When MgSiAs2 (I-42d) is measured, the optical gap is 1.83 eV (at an unstated temperature). HSE06 predicts that chalcopyrite magnesium silicon arsenide has a calculated band gap of 1.8 eV. LDA predicts that NiOBr (space group No. 59) (on the lattice of TiOBr) has a density of states within about 0.2 eV of the Fermi level of 0.904 states/eV per atom and a largest spin moment on one atom of 0.000 μB. r2SCAN+rVV10 predicts that Pbcm TlF (100) covered by Ima2 Ca2Ga2O5 (010) has a work of separation of 0.42 J/m², a shortest distance across of 2.81 Å and an interface dipole of 0.25 eV. HSE06 gives InGa3AlAs5 (space group No. 160) a lowest optical phonon at the zone centre (negative if imaginary) of 40.71 cm⁻¹. HSE06+D3(BJ) predicts that CrTe2I (space group No. 12) has a calculated band gap of 0.6 eV. r2SCAN predicts that Cs2MnS2 (space group No. 72) has a mean field temperature of 658 K and a Curie Weiss temperature of -683 K. a model fitted to full electron-phonon transport (PBEsol, on bands fitted to HSE06's, with spin-orbit coupling) gives defect chalcopyrite cadmium gallium selenide a best power factor with holes, as a mean over directions, by a model fitted to full matrix elements of 5.2 μW/(cm K²). r2SCAN predicts that InSbS4 (space group No. 74) has a bulk modulus of 41 GPa. r2SCAN gives hexagonal α-aluminum sulfide a shear modulus of 26 GPa and a Young's modulus of 63 GPa. the study of adsorption in HSE06 (starting from r2SCAN's structures) gives the (10-10) surface of Zr2InN (space group P63/mmc) an adsorption energy of H by HSE06 of -0.714 eV. r2SCAN with HSE06 band edges gives Ti(Ta) in lithium tantalate (LiTaO3) (space group No. 62) a zero phonon line (electron capture at charge 0) of 3.38 eV. r2SCAN gives La2Ir2Al (space group No. 64) a colour CIELAB (L*) of 76, a colour CIELAB (a*) of 1, a colour CIELAB (b*) of -2 and a colour CIELAB (C*) of 2. r2SCAN+U predicts that GdYBi22Cu8O48 (space group No. 1) (remark: the magnetic order is undecided) has a largest atomic moment of 6.85 μB. PBEsol gives a (001) film of Au2Ag8Zn (about 12 Å thick (on the ordered crystal's own axes), with Mg for the outermost Ag) a mean distance to the nearest neighbour of 2.774 Å, a height between the outermost atoms of 11.56 Å and a distance from a replaced site to the nearest atom of the rest of the film of 2.744 Å. r2SCAN predicts that Ba8Mg2Au (space group No. 12) (remark: metallic, and in good metals electrons carry most of the heat) has a bulk over shear modulus of 1.85, a longitudinal sound speed of 2.29 km/s, a transverse sound speed of 1.28 km/s, a mean sound speed of 1.43 km/s, a Debye temperature of 117 K and a minimum lattice thermal conductivity of 0.20 W/(m K). PBEsol predicts that RbNaO (space group No. 166) (remark: doubtful: it relaxed to a cell whose proportions differ from the given one's by over 8%) has a lowest optical phonon at the zone centre (negative if imaginary) of 54.56 cm⁻¹, a mean lattice thermal conductivity at 300 K of 2.335 W/(m K), a lattice thermal conductivity across the c axis at 300 K of 3.420 W/(m K), a mean lattice thermal conductivity at 300 K with a single isotope of each element of 2.338 W/(m K), a mean electronic relative permittivity of 4.987 and a long-wavelength refractive index (mean over directions) of 2.233.